First-principles data

spinel MgS4Y2 was studied in DFT-PBEsol, where its bulk modulus B0 equals 66 GPa. ZnPb in P4/mmm was studied in DFT-PBE (remark: doubtful: the k-mesh, or the interpolation on it, may be too coarse), where its bulk modulus B0 equals 43 GPa. In experiments on BP (F-43m), the bulk modulus is 173 GPa. zinc-blende boron monophosphide in F-43m was studied in PET-OMAD-S (machine-learned potential), where its bulk modulus B0 equals 159 GPa. Experiment gives Re (P63/mmc) at ambient pressure a bulk modulus of 370 GPa. Within DFT-PBEsol, hexagonal close-packed rhenium (at a pressure of 8 GPa) is found to have a bulk modulus B0 of 437 GPa. Measurements on NiAl (Pm-3m) find a bulk modulus of 158 GPa. B2 NiAl in Pm-3m was studied in DFT-PBE, where its bulk modulus B0 equals 159 GPa. Within r2SCAN+rVV10, thallium(I) chlorate in R3m (non-spin-polarized) is found to have a bulk modulus B0 of 30 GPa. AlCuRh2 in Pmm2 was studied in DFT-PBEsol, where its bulk modulus B0 equals 214 GPa. Rb2Pt4AgTl3 in P-4m2 was studied in DFT-r2SCAN, where its bulk modulus B0 equals 64 GPa. NbIr3 in Pm-3m was studied in DFT-PBEsol, where its bulk modulus B0 equals 346 GPa. Cs2F6MoTl in Fm-3m was studied in DFT-r2SCAN, where its bulk modulus B0 equals 39 GPa. Within PET-OMAD-S (machine-learned potential), calcium digermanide in P-3m1 is found to have a bulk modulus B0 of 52 GPa. Within DFT-r2SCAN, orthorhombic NiSiTi is found to have a bulk modulus B0 of 187 GPa.